DFT results

| Crystal | Space group | Case | Theory | Remark | Result | measured |
|---|---|---|---|---|---|---|
| PbSe$_3$ | #11 | - | HSE | - | calculated direct band gap 0.54 eV | - |
| HgAsP | #160 | positive charge carriers (holes) | r²SCAN + SOC | The undoped crystal's own electrons and holes change the coefficient by 10 μV/K or more up to 10¹⁸ per cm³ at 600 K and up to 10¹⁹ at 900 K, and the second set's often at heavier doping and lower temperature too. Those values, of which some even have their sign reversed, hang on the gap, and on giving electrons and holes the same relaxation time. r2SCAN usually makes a gap too narrow. HSE06 gives these bands a gap of 0.70 eV | maximum power factor per unit relaxation time (PF/τ) at 300 K 17 ×10¹⁰ W/(m K² s); maximum power factor per unit relaxation time (PF/τ) at 600 K 34 ×10¹⁰ W/(m K² s); maximum power factor per unit relaxation time (PF/τ) at 900 K 52 ×10¹⁰ W/(m K² s) | - |
| rhombohedral LaAlO$_3$ | - | Hf–vacancy defect pair (Hf$_\text{Al}$–V$_\text{O}$) | HSE | - | association energy (E$_F$ at the VBM, energy released on pairing) -1.04 eV; association energy (E$_F$ at midgap, energy released on pairing) -1.04 eV | - |
| Ca$_3$WO$_5$Cl$_2$ | #62 | - | r²SCAN | - | average QTAIM charge of Ca 1.62 e; average QTAIM charge of W 3.04 e; average QTAIM charge of O -1.25 e; average QTAIM charge of Cl -0.83 e | - |
| La$_2$Mg$_4$PtCu | #38 | - | r²SCAN | - | bulk modulus K 56 GPa | - |
| Sc3Te2 | Pnma | - | r²SCAN | - | minimum scandium–tellurium bond distance d$_{min}$ 2.88 Å | - |
| In$_4$AlAs$_5$ | #160 | - | GGA-PBEsol | - | lowest zone-center optical phonon frequency (negative if imaginary) 31.58 cm⁻¹; direction-averaged lattice contribution to the thermal conductivity at 300 K 15.48 W m⁻¹ K⁻¹; in-plane (⊥ c) lattice thermal conductivity at 300 K 17.67 W m⁻¹ K⁻¹; isotopically pure lattice thermal conductivity κ$_{pure}$ at 300 K, averaged over x, y and z 15.50 W m⁻¹ K⁻¹ | - |
| Pt$_7$CuGe$_2$ | #139 | - | r²SCAN | - | atomic volume 16 A^3/atom | - |
| CaScSe$_2$ | #123 | - | LDA | - | lowest zone-center optical phonon frequency (negative if imaginary) 91.88 cm⁻¹ | - |
| Y$_6$PS$_5$ | #12 | - | r²SCAN | - | ε$_2$^inter(0.5 eV) 64; ε$_2$^inter(0.75 eV) 12; ε$_2$^inter(1 eV) 4.5; ε$_2$^inter(1.25 eV) 2.4; ε$_2$^inter(1.5 eV) 1.6; ε$_2$^inter(2 eV) 1.1 | - |
| MgCd$_2$Te$_3$ | #36 | uniaxial [001] strain of -1.5% | GGA-PBEsol | doubtful | low-frequency dielectric constant 10 | - |
| CHN5O3 | Cc | - | rVV10 | doubtful | unit-cell edge length b 8.970 Å | a = 7.995, b = 9.14, c = 6.227 Å (single crystal, 173 K, single-crystal X-ray diffraction, on the paper's own axes) |